DFT results

[DFT-r2SCAN] MgInAlO4 (P4122): electron polaron coupling constant α = 1.35, polaron binding energy E_pol (electron) = 110 meV, m*_pol (electron) = 0.41 m_0, hole polaron coupling constant (Froehlich alpha) = 5.34, Eb (hole polaron) = 461 meV, mean longitudinal optical phonon energy = 80 meV
[DFT-r2SCAN] Ba₂Pt₃Ga₅ (Ibam): σ_abs/V for a small spherical nanoparticle in water at λ = 400–700 nm = 23 μm²/μm³, σ_abs/V for a small spherical nanoparticle in water at λ = 700–1350 nm = 5.4 μm²/μm³
[DFT-r2SCAN] CuAu-ordered Ga2AsP (P-4m2), at 300 K: lattice contribution to the thermal conductivity = 45 W/(m K), lattice thermal conductivity κl in the absence of isotopic disorder = 46 W/(m K), κph with boundary scattering for 100 nm grains = 14 W/(m K), lattice thermal diffusivity = 26 mm²/s, volumetric heat capacity at constant volume = 1.74 MJ/(m³ K), heat-capacity-weighted anharmonic phonon linewidth as a percentage of frequency = 0.53; vs experimental value: GaP0.5As0.5 (alloy, F-43m): thermal conductivity 0.14 W/(cm K), or 14 W/(m K) (polycrystal, 273 K, Te-, Se- or Si-doped, n = 2-4e18 cm-3)
[DFT-r2SCAN] YPtZn₂Al (Imm2): G-modulus = 31.5 GPa, elastic modulus (E) = 85.6 GPa, Poisson's ratio (μ) = 0.36, calculated density = 8.08 g/cm³, bulk modulus of elasticity = 101 GPa, universal elastic anisotropy index = 1.4
[DFT-r2SCAN] Zr₁₃Ti₂ (P1̄): Fermi-level density of states = 0.89 per eV per atom
[DFT-r2SCAN] TaW₃Mo₄ (Immm): reflectivity (450 nm) = 58 %, reflectivity (550 nm) = 57 %, reflectivity (633 nm) = 59 %, reflectivity (650 nm) = 59 %
[DFT-r2SCAN] Zr₁₂AgZn₃ (P4/mmm): plasma frequency = 2.86 eV, rms Fermi velocity ⟨v_F²⟩^(1/2) = 2.98 ×10⁵ m/s, product of resistivity and mean free path = 19.8 ×10⁻¹⁶ Ω m², plasma frequency along the direction where it is lowest = 2.50 eV, maximum plasma frequency = 3.03 eV, product of bulk resistivity and mean free path (ρ0λ) along the optimal axis = 17.9 ×10⁻¹⁶ Ω m²
[r2SCAN+U] Ag₂Fe(BO₃)₂ (P1̄): single-crystal elastic constant C11 = 254 GPa, single-crystal elastic constant C12 = 97.4 GPa, single-crystal elastic constant C13 = 104 GPa, single-crystal elastic constant C22 = 273 GPa, single-crystal elastic constant C23 = 81.5 GPa, single-crystal elastic constant C33 = 137 GPa
[DFT (LDA)] BaSi2 (P63/mmc): DOS within ~0.4 eV of EF = 0.337 states/eV per atom
[DFT-r2SCAN] Mg₄NiIrIn₂ (P6̄m2): density of states at the Fermi energy including spin-orbit interaction = 0.55 per eV per atom
[DFT-r2SCAN] Sc₅ZrN₄ (C2/m): G-modulus = 108 GPa, elastic modulus (E) = 262 GPa, Poisson's ratio (μ) = 0.21, calculated density = 4.37 g/cm³, bulk modulus of elasticity = 149 GPa, universal elastic anisotropy index = 0.13
[DFT-r2SCAN] Sr₂MgPt₃As₄ (P4̄m2): calculated band-gap energy (incl. SOC) = 0.00 eV
[DFT-HSE06] L10 VPt, +2% biaxial strain in the (001) plane: lowest zone-centre optic mode frequency (negative when imaginary) = 170.3 1/cm
[HSE06 with spin–orbit coupling] KBaPO₄ (Pnma), conduction electrons: Seebeck coefficient at room temperature and a carrier concentration of 1e+18 cm⁻³ = -398 μV K⁻¹, Seebeck coefficient at room temperature and a carrier concentration of 1e+19 cm⁻³ = -208 μV K⁻¹, Seebeck coefficient at room temperature and a carrier concentration of 1e+20 cm⁻³ = -66 μV K⁻¹
[DFT-HSE06] Pb₅SnZnSe₇ (R3m), +2% uniaxial strain along [0001]: calculated electronic band gap = 0.60 eV
[DFT-HSE06] C12H16CdK2N12O16 (C2/m): calculated minimum direct energy gap = 6.25 eV, calculated band-gap energy (incl. SOC) = 6.25 eV
[r2SCAN+rVV10] ordered ZnTe₀.₅Se₀.₅ (P4̄m2), self-localized electron (remark: no self-trapped carrier was found): E_trap = 0.00 eV
[DFT-r2SCAN] Ba₃WO₆ (P1̄): maximum Pockels coefficient r_max = 0.00 pm/V, maximum electro-optic figure of merit n³r = 0.00 pm/V, maximum electro-optic figure of merit n³r/ε (ε along the field) = 0.00 pm/V
[SevenNet-l3i5 (machine-learned potential)] In₃Al₂AsSb₄ (R3m), -0.5% biaxial strain in the (0001) plane: volume = 32.4 A^3/atom
[r2SCAN+rVV10] Ba₂AsBr (R3̄m): volume = 38.0 A^3/atom
[DFT-r2SCAN] Ag₂Au₅Zn₅ (C2/m): electric field gradient (EFG) Vzz at silver nuclei = 4.73 ×10²¹ V/m², ηQ(Ag) = 0.24
[DFT-r2SCAN] wolframite-type GaTaO₄: single-crystal elastic constant C44 = 93.7 GPa, single-crystal elastic constant C55 = 120 GPa, single-crystal elastic constant C66 = 84.3 GPa, single-crystal elastic constant C15 = -15.0 GPa, single-crystal elastic constant C25 = -36.6 GPa, single-crystal elastic constant C35 = -19.4 GPa
[DFT-PBEsol] BeCd3TeS3 (Amm2) (remark: doubtful): εs = 10.1
[DFT-r2SCAN] orthorhombic LaTaO₄, -1% uniaxial strain along [010]: lattice constant a = 3.954 Å, lattice constant b = 14.57 Å, lattice constant c = 5.670 Å, calculated density = 7.809 g/cm³, avg. NN distance rNN = 2.017 Å, shortest La nearest-neighbour distance = 2.382 Å; vs experimental value: LaTaO4 (Cmc21): a = 3.948, b = 14.688, c = 5.679 Å (diffraction, on the paper's own axes)